LiPuF6 (space group R-3) by DFT (r2SCAN) → Li–F nearest-neighbor distance 2.01 angstrom, Pu–F nearest-neighbor distance 2.06 angstrom
Sc2Zn (space group Pnma) by DFT (r2SCAN) → intraband plasma frequency 1.63 eV, root-mean-square Fermi velocity 2.40 ×10⁵ m/s, bulk resistivity × electron mean free path 48.6 ×10⁻¹⁶ Ω m², lowest free-carrier plasma energy 1.40 eV, ω_p,max 1.89 eV, product of bulk resistivity and mean free path (ρ_0λ) along the optimal axis 34.1 ×10⁻¹⁶ Ω m²
zircon-type scandium orthoarsenate(1 0 0) surface, outermost layer O, subsurface ScAsO2 by DFT (r2SCAN) → outward relaxation of surface O atoms relative to the slab center -0.02 angstrom
Cs2Zn2S3 (space group C2/m) by r2SCAN+rVV10 shifted to the HSE06 gap → refractive index at 589 nm normal to the ab plane 2.16, refractive index for 589 nm light polarised parallel to the b-axis 2.22, refractive index n along [100] at λ = 589 nm 2.25
chalcopyrite lithium aluminum ditelluride by hybrid DFT (HSE06) → cell length a 6.368 angstrom, c 11.82 angstrom, density ρ 4.005 g/cc, nearest-neighbor distance averaged over all atoms 2.659 angstrom, minimum atomic pair distance r_min 2.624 angstrom; vs measured: a = 6.351, c = 11.691 Å
InGaY2N4 (space group R3m) by DFT (r2SCAN) → atomic volume 15.9 Å^3/atom
Co5Al4Ge (space group P4/mmm), uniaxial [001] strain of -0.5% by MACE-MPA-0 (machine-learned potential) (remark: without LO-TO splitting) → highest Γ-point phonon frequency 379 1/cm
film of tetragonal InGaAs2(112) [zincblende (110)] on cubic BAs(110) by r2SCAN+rVV10 with HSE06 band edges → valence band step from BAs to InGaAs2 0.17 eV, conduction band step from BAs to InGaAs2 -1.03 eV
amorphous W56Co39Si5 by DFT (r2SCAN) (remark: a learned potential made the glass) → density ρ 15.328 g/cc, average CN 12.503, bond length averaged over all bonds 2.708 angstrom, formation energy per atom 0.264 eV/atom
PbTi2O6 (space group C2/m) by DFT (r2SCAN) → hole polaron coupling constant α 2.8, Fröhlich coupling constant α_e 1.4
orthorhombic Si2CN4(100) with a cubic InAs(110) overlayer by r2SCAN+rVV10 → interfacial work of separation 0.807 J m⁻², minimum interfacial distance 1.87 angstrom, interface dipole potential step ΔV -1.10 eV
UAlGe2 (space group P4/mmm) by DFT (r2SCAN) → atomic volume 19.0 Å^3/atom
B2 CoAl (space group Pm-3m) by DFT (LDA) → N(E) within ~0.4 eV of E_F 0.492 states/eV per atom
strontium fluorotitanate (space group R-3m), keeping the SrCrF6 lattice by DFT (PBEsol) → nearest-neighbor distance averaged over all atoms 1.955 angstrom, mean bond length between the Ti site and its 6 nearest neighbours 1.859 angstrom
high-temperature clinoenstatite (magnesium metasilicate), Si-site Al, under the most favorable growth conditions for the defect by r2SCAN with HSE06 band edges → formation energy in the +2 charge state with the Fermi level at the valence band maximum 1.92 eV, formation energy in the 0 charge state with the Fermi level at the valence band maximum 2.16 eV, formation energy in the -1 charge state with the Fermi level at the valence band maximum 3.79 eV
CaPd4Si2 (space group P4_2/mnm) by DFT (r2SCAN) → plasma frequency along the a axis 4.1 eV, plasma energy along the c axis 5.3 eV